First-principles data

ordered Cd0.8Zn0.2S0.6Te0.4 (space group R3m) | SevenNet-0+D3(BJ) (machine-learned potential) | volume per atom: 27.4 A^3/atom
CuTeSeI (space group P21/c) | r2SCAN+rVV10 | volume per atom: 29.6 A^3/atom
PaLa2Cs3S6 (space group C2/m) | r2SCAN+rVV10 | volume per atom: 31.1 A^3/atom
Al2YLaO6 (space group Pmn21) | r²SCAN | volume per atom: 10.6 A^3/atom
TlNaS3 (space group Cmc21) | r2SCAN+rVV10 | volume per atom: 24.2 A^3/atom
Ga2Mg2O5 (space group C2/m) | r²SCAN | volume per atom: 10.0 A^3/atom
Ag5Sr (space group P6/mmm) | r²SCAN | volume per atom: 21.6 A^3/atom; vs expt.: volume 21.29 Å³/atom (diffraction)
CaReF6 (space group R-3), -2.4% uniaxial strain along [0001] | r²SCAN (remark: doubtful: it relaxed to a cell whose proportions differ from the given one's by over 8%) | volume per atom: 15.8 A^3/atom
B1 KH | r²SCAN | volume per atom: 22.6 A^3/atom; vs expt.: volume 23.15 Å³/atom (diffraction)
GdH3 (space group P63/mmc), -2% biaxial strain in the (0001) plane | r²SCAN | volume per atom: 9.7 A^3/atom; vs expt.: unstrained GdH3 (P-3c1): volume 10.13 Å³/atom (diffraction)
Ru5CrHf6 (space group Immm) | r²SCAN | volume per atom: 16.9 A^3/atom
ordered LaCu2Sn0.5Ge1.5 (space group P-4m2) | r²SCAN | volume per atom: 18.9 A^3/atom
NiPd6Fe (space group P4/mmm) | PBEsol | volume per atom: 13.8 A^3/atom
Al5C3N (space group P63mc) | r²SCAN | volume per atom: 11.3 A^3/atom; vs expt.: volume 11.22 Å³/atom (diffraction)
AlNiY3 (space group Pnma) | r²SCAN | volume per atom: 24.5 A^3/atom
CoNaRbI4 (space group P21/m) | r2SCAN+U+rVV10 | volume per atom: 38.8 A^3/atom